Simulation summary

tetragonal Li<sub>4</sub>Hf<sub>2</sub>ZnIn<sub>5</sub> (I4/mmm) was studied in r2SCAN, where its volume equals 18.7 Å³/atom.
wurtzite BeS (P6<sub>3</sub>mc) was studied in r2SCAN, where its volume equals 14.5 Å³/atom.
Within EAM (force field), L12 PtCu<sub>3</sub> is found to have a volume of 11.8 Å³/atom.
monoclinic BaSe<sub>2</sub> (C2/c) was studied in HSE06, where its volume equals 33.6 Å³/atom. Experiment gives it a volume of 33.10 Å³/atom (diffraction).
orthorhombic ordered CdS<sub>0.5</sub>Te<sub>0.5</sub> (Pmn2<sub>1</sub>) was studied in r2SCAN+D3(BJ)+SOC, where its volume equals 29.4 Å³/atom.
tetragonal TlInTe<sub>2</sub> (I4/mcm) was studied in r2SCAN+rVV10, where its volume equals 32.8 Å³/atom. In experiments on it, the volume is 32.38 Å³/atom (diffraction).
ScSeCl (P42/mmc) was studied in r2SCAN+rVV10, where its volume equals 25.3 Å³/atom.
monoclinic La<sub>2</sub>PdCu<sub>6</sub>Al<sub>3</sub> (P2/m) was studied in r2SCAN, where its volume equals 16.7 Å³/atom.
CuCd(AsO4)(OH) (Pnma) was studied in r2SCAN+U, where its volume equals 11.0 Å³/atom.
rhombohedral AgInSe<sub>2</sub> (R-3m) was studied in r2SCAN, where its volume equals 22.6 Å³/atom. Experiment gives AgInSe2 (I-42d) a volume of 27.27 Å³/atom (diffraction).
hexagonal Co<sub>4</sub>ZnGaN<sub>2</sub> (P-6m2) was studied in r2SCAN, where its volume equals 10.0 Å³/atom.
Within r2SCAN, monoclinic Y<sub>2</sub>MgZr<sub>3</sub>N<sub>6</sub> (C2/m) is found to have a volume of 12.7 Å³/atom.
Within r2SCAN+rVV10, orthorhombic Tl<sub>3</sub>AsSe<sub>4</sub> (Pnma) is found to have a volume of 29.7 Å³/atom.
tetragonal Y<sub>3</sub>Ru<sub>2</sub>In (P4/mmm) (under biaxial strain of +1% in the (110) plane) was studied in PBEsol, where its volume equals 21.4 Å³/atom.
monoclinic Ni<sub>8</sub>PdPt<sub>3</sub>Ir<sub>4</sub>O<sub>32</sub> (P2) was studied in r2SCAN, where its volume equals 9.8 Å³/atom.
tetragonal BaCu<sub>2</sub>O<sub>2</sub> (I4<sub>1</sub>/amd) was studied in r2SCAN, where its volume equals 16.5 Å³/atom. Experiment gives it a volume of 16.48 Å³/atom (diffraction).
tetragonal Mg<sub>2</sub>LaNbO<sub>6</sub> (I4/m) was studied in r2SCAN+rVV10, where its volume equals 13.8 Å³/atom.
Within r2SCAN, monoclinic ZrTaNb<sub>4</sub> (C2/m) is found to have a volume of 18.8 Å³/atom.
Within r2SCAN+SOC, TaSiSe2 (P63/mmc) is found to have a volume of 21.3 Å³/atom.
Within PBEsol, tetragonal LiCuGa<sub>2</sub>Te<sub>4</sub> (I-42m) is found to have a volume of 27.7 Å³/atom.
tetragonal ordered In<sub>0.75</sub>Al<sub>0.25</sub>As (I-42m) was studied in r2SCAN+D3(BJ)-ATM, where its volume equals 26.6 Å³/atom.
Within PBEsol, tetragonal Ru<sub>8</sub>Ge (I4/mmm) is found to have a volume of 13.5 Å³/atom.
Within r2SCAN, hexagonal ordered Mg<sub>0.5</sub>Zn<sub>0.5</sub>Se (P-6m2) is found to have a volume of 23.5 Å³/atom.
Within r2SCAN+rVV10, Dy2ErIn3Te6 (C2/m) is found to have a volume of 32.9 Å³/atom.
Within MS0, Sn2PbSi5 (Cmm2) is found to have a volume of 25.4 Å³/atom.
monoclinic RbPuBr<sub>6</sub> (C2/m) was studied in r2SCAN+rVV10, where its volume equals 35.3 Å³/atom.
Within r2SCAN, rhombohedral La<sub>3</sub>Hf<sub>4</sub>N<sub>3</sub> (R-3m) is found to have a volume of 19.9 Å³/atom.
cubic YCo<sub>4</sub>Al (F-43m) was studied in r2SCAN, where its volume equals 13.9 Å³/atom.
Within MACE-MPA-0 (machine-learned potential), monoclinic In<sub>3</sub>BP<sub>3</sub>As (Cm) is found to have a volume of 23.0 Å³/atom.
monoclinic RbVCl<sub>6</sub> (C2/c) was studied in r2SCAN+rVV10, where its volume equals 24.8 Å³/atom.
Within PET-OMAD-S+D3(BJ) (machine-learned potential), orthorhombic LiHS (Pmc2<sub>1</sub>) is found to have a volume of 14.2 Å³/atom. In experiments on LiHS (Pmc21), the volume is 15.81 Å³/atom (diffraction).
Be4PoTe3 (I-42m) was studied in HSE06+D3, where its volume equals 21.8 Å³/atom.